Calculated properties

Mn3Fe8Si5 (space group Pm-3m, No. 221) was studied in PBEsol, where its largest local spin magnetic moment μ_spin equals 2.469 μ_B, its Poisson's ratio from the Hill-averaged bulk and shear moduli equals 0.301, its polycrystalline longitudinal elastic wave velocity vl equals 7.539 km/s, its S-wave velocity of the polycrystalline material equals 4.019 km/s and its θD^el equals 611.8 K.
amorphous Ta2O5–TiO2–BaO (38.9 mol% Ta2O5, 40.3 mol% TiO2, 20.8 mol% BaO) was studied in r2SCAN (remark: a learned potential made the glass), where its static relative permittivity equals 19.320.
Within vdW-DF3-opt2, ordered SnSSe0.5Te0.5 (space group P3m1, No. 156) is found to have a ΔEf of -0.3 eV atom⁻¹.
A Sn atom occupying a Ti lattice site (site 2 of 3) in SrPb2Ti3O9 (space group Pm, No. 6) (1 out of 6) was studied in PET-OMAD-S (machine-learned potential), where its substitution energy E_sub equals 4.8 eV.
Within r2SCAN, YMgGaGe2 (space group P3m1, No. 156) is found to have a stiffness matrix element C11 of 133 GPa, a stiffness matrix element C12 of 39.2 GPa, a stiffness matrix element C13 of 39.3 GPa, a stiffness matrix element C33 of 118 GPa, a stiffness matrix element C44 of 48.0 GPa and a stiffness matrix element C14 of 6.0 GPa.
CuGa2AsSe2 (space group I-4m2, No. 119) was studied in HSE06, where its calculated Eg (direct) equals 0.89 eV, its calculated energy gap including spin-orbit interaction equals 0.81 eV and its calculated minimum direct band gap with spin-orbit coupling equals 0.81 eV.
Within HSE06, PuTcPH2 (space group Cmcm, No. 63) is found to have a calculated electronic band gap of 0.0 eV.
Within r2SCAN, TaRh2Al3 (space group P4mm, No. 99) is found to have a basal-plane ρe-ph at 300 K of 46.27 uOhm cm, a c-axis ρe-ph at 300 K of 47.31 uOhm cm, an e-ph coupling constant of 0.346 and an electron mean free path (EMFP) at 300 K of 9.462 nm.
Within r2SCAN, the (103) facet of MnCo5Ga4 (space group P4/mmm, No. 123) is found to have a surface energy per unit area of 1.9 J m⁻².
Na2WO4 (space group Fd-3m) was studied in r2SCAN, where its energy above the ground-state hull equals 0.0 meV per atom, its atomization energy per atom equals 5.41 eV atom⁻¹, its calculated density equals 5.20 g/cm^3 and its spin-orbit-corrected formation energy per atom equals -2.332 eV atom⁻¹. When it is measured, the formation enthalpy is -1545 kJ/mol (reaction calorimetry).
Within r2SCAN+U+rVV10, AgCrF6 (space group P-1, No. 2) is found to have a ∂Eg/∂p of -19.1 meV/GPa, a calculated volume deformation potential of the band gap aV of 0.74 eV, a calculated slope of the minimum direct gap vs. ln(V/V0) of 0.48 eV, a d ln M/d ln V of -0.12 and a B of 39.0 GPa.
Within r2SCAN+rVV10, Hg3Te2Cl2 (space group I213, No. 199) is found to have a ratio of bulk to shear moduli (K/G) of 2.81, a longitudinal wave speed cL of 2.19 km/s, a transverse speed of sound of 1.08 km/s, an average speed of sound of 1.21 km/s, a θ_Debye of 117 K and a minimum lattice thermal conductivity κ_min of 0.26 W/mK.
Y4BiSeS2 (space group P2/m, No. 10) was studied in r2SCAN, where its bulk resistivity times mean free path along the axis where the product is largest equals 39.9 ×10⁻¹⁶ Ω m².
NbB2 on Si(111) was studied in r2SCAN with HSE06 band edges (remark: this method failed its lab check), where its n-type Schottky barrier equals 0.62 eV and its p-type Schottky barrier equals 0.50 eV.
Within r2SCAN, ordered Mg0.4Hg0.2Zn0.4Se (space group R3m, No. 160) ([11-20] axis strained by +3%, remaining dimensions unchanged) is found to have a calculated electronic band gap of 0.9 eV.
Within r2SCAN, YNb3(PO4)6 (space group R3, No. 146) is found to have a calculated electronic band gap of 3.5 eV.